First-principles data

Li3InV2O8 (lithium indium vanadium oxide) (space group P4332) | G₀W₀@r2SCAN | smallest vertical quasi-particle gap at the G₀W₀ level with an r²SCAN reference 5.27 eV | ΔE_g (direct minus fundamental, G0W0 from r²SCAN) 0.05 eV
tungsten sulfide selenide (WSeS) (space group P63mc), start: r²SCAN | G₀W₀@r2SCAN | smallest vertical quasi-particle gap at the G₀W₀ level with an r²SCAN reference 2.24 eV | ΔE_g (direct minus fundamental, G0W0 from r²SCAN) 1.07 eV [experiment: WSeS (alloy, P63/mmc): optical gap = 1.77 eV (1 layer, micro-photoluminescence peak)]
lithium metagermanate (Li2GeO3) (space group Cmc21), start: r²SCAN | G₀W₀@r2SCAN | smallest vertical quasi-particle gap at the G₀W₀ level with an r²SCAN reference 7.12 eV | ΔE_g (direct minus fundamental, G0W0 from r²SCAN) 0.03 eV [experiment: optical gap = 6.0 eV]
ScS2 (scandium sulfide) (space group Pnma), start: r²SCAN | G₀W₀@r2SCAN | smallest vertical quasi-particle gap at the G₀W₀ level with an r²SCAN reference 2.89 eV | ΔE_g (direct minus fundamental, G0W0 from r²SCAN) 0.12 eV